DFT-LDA predicts that MgO has a mean linear thermal expansivity at 300 K of 9.883 ppm/°C, a Grüneisen γ(300 K) of 1.528, an isobaric heat capacity at 300 K of 37.00 J/(mol K) and a 298.15 K entropy of 26.34 J/(mol K). In the lab, it shows a linear thermal expansion coefficient of 11 10⁻⁶/K (polycrystal, 293 K), a Grüneisen parameter of 1.54 (periclase, 298 K), a heat capacity of 37.8 J/(mol K) (periclase, 298 K) and a standard entropy of 6.4 cal/(mol K) (298 K, low-temperature heat capacity).
r²SCAN gives La<sub>2</sub>P<sub>4</sub>O<sub>13</sub> [C2/c, #15] a phonon entropy at 50 K of 27 J/(mol K), a phonon entropy at 100 K of 93 J/(mol K), a phonon entropy at 200 K of 222 J/(mol K), a phonon entropy at 298 K of 332 J/(mol K), a phonon entropy at 600 K of 583 J/(mol K) and a phonon entropy at 1000 K of 802 J/(mol K).
r²SCAN predicts that tetragonal ErRu2Ge2 [I4/mmm, #139] has an energy above the hull (EAH) of 0.0 meV atom⁻¹, a DOS(E<sub>F</sub>) of 0.43 per eV per atom, a band value of the electronic specific heat coefficient of 5.05 mJ/(mol K²) and a ρ of 9.83 g/cc.
first-order quasi-harmonic phonons in HSE06 (with r2SCAN's k-mesh correction) predicts that Sr<sub>3</sub>Ga<sub>4</sub>O<sub>9</sub> [P-1, #2] has a HSE06 direction-averaged linear CTE at 300 K of 7.2 ppm/°C, a mean linear thermal expansion coefficient from 300 to 1000 K calculated with HSE06 of 8.4 ppm/°C, a HSE06 Grüneisen parameter γ at 300 K of 0.81, a HSE06 thermal pressure coefficient at 300 K of 1.71 MPa/K, a Reuss bound on the bulk modulus at 300 K calculated with the HSE06 hybrid functional of 78.8 GPa and a C<sub>p</sub>(300 K) from HSE06 of 315 J/(mol K).
PET-OMAD-S (machine-learned potential) predicts that PdCu [R-3m, #166] has a mean linear thermal expansivity at 300 K of 13.04 ppm/°C, an in-plane (⊥ c) coefficient of linear thermal expansion at 300 K of 12.44 ppm/°C, a linear thermal expansion coefficient parallel to the c axis at 300 K of 14.23 ppm/°C, a Grüneisen γ(300 K) of 2.239, an isobaric heat capacity at 300 K of 48.68 J/(mol K) and a 298.15 K entropy of 68.88 J/(mol K).
r²SCAN predicts that CuRu<sub>2</sub>O<sub>6</sub> [P4<sub>2</sub>/mnm, #136] has an energy above the hull (EAH) of 0.0 meV atom⁻¹, a cohesive energy E<sub>c</sub> of 4.73 eV per atom, a DOS(E<sub>F</sub>) of 0.19 per eV per atom, a band value of the electronic specific heat coefficient of 4.14 mJ/(mol K²) and a ρ of 6.43 g/cc.
r2SCAN+rVV10 predicts that a-Al<sub>0.54</sub>Hf<sub>0.46</sub>O<sub>1.323</sub>N<sub>0.271</sub> (remark: a learned potential made the glass) has a vibrational entropy at 300 K of 2.01 k_B per atom and a ZPVE of 79.6 meV atom⁻¹.
PBEsol+DMFT predicts that NbSeS [C2/m] has a Sommerfeld coefficient γ of 4.911 mJ/(mol K²).
r²SCAN gives L10 MnGa [P4/mmm] a V(300 K) of 14.36 A^3/atom, a density at 300 K of 7.21 g/cc, a B<sub>static</sub> of 99 GPa, an incompressibility at 0 K of 96 GPa, an incompressibility at 300 K of 91 GPa and a C<sub>p</sub>(300 K) of 49.0 J/(mol K).
r²SCAN predicts that 2H-AgAlO<sub>2</sub> has a phonon entropy at 50 K of 4.8 J/(mol K), a phonon entropy at 100 K of 17.2 J/(mol K), a phonon entropy at 200 K of 44.8 J/(mol K), a phonon entropy at 298 K of 70.4 J/(mol K), a phonon entropy at 600 K of 128.8 J/(mol K) and a phonon entropy at 1000 K of 177.2 J/(mol K).
r²SCAN predicts that V8Ga3 [C2/m] has an energy above the hull (EAH) of 65 meV atom⁻¹, a cohesive energy E<sub>c</sub> of 4.39 eV per atom, a DOS(E<sub>F</sub>) of 0.70 per eV per atom, a band value of the electronic specific heat coefficient of 18.1 mJ/(mol K²) and a ρ of 6.78 g/cc.
r²SCAN gives MgFe<sub>3</sub>Al<sub>9</sub> [C2/m, #12] an energy above the hull (EAH) of 40 meV atom⁻¹, a cohesive energy E<sub>c</sub> of 3.86 eV per atom, a DOS(E<sub>F</sub>) of 0.37 per eV per atom, a band value of the electronic specific heat coefficient of 11.4 mJ/(mol K²) and a ρ of 3.77 g/cc.
PBEsol+DMFT gives RuCo<sub>2</sub>Ni<sub>2</sub> [C2/m, #12] a Sommerfeld coefficient γ of 62.25 mJ/(mol K²).
r²SCAN gives BaSrRh2N2 [P-4m2] an energy above the hull (EAH) of 15 meV atom⁻¹, a cohesive energy E<sub>c</sub> of 4.67 eV per atom, a DOS(E<sub>F</sub>) of 0.36 per eV per atom, a band value of the electronic specific heat coefficient of 5.04 mJ/(mol K²) and a ρ of 6.52 g/cc.
r2SCAN+rVV10 predicts that a-Sb<sub>29</sub>Ge<sub>21</sub>S<sub>50</sub> (remark: a learned potential made the glass) has a vibrational entropy at 300 K of 4.34 k_B per atom and a ZPVE of 33.4 meV atom⁻¹.
r²SCAN gives MgPd4Ag [C2/m] an energy above the hull (EAH) of 79 meV atom⁻¹, a cohesive energy E<sub>c</sub> of 3.76 eV per atom, a DOS(E<sub>F</sub>) of 0.45 per eV per atom, a band value of the electronic specific heat coefficient of 6.30 mJ/(mol K²) and a ρ of 9.89 g/cc.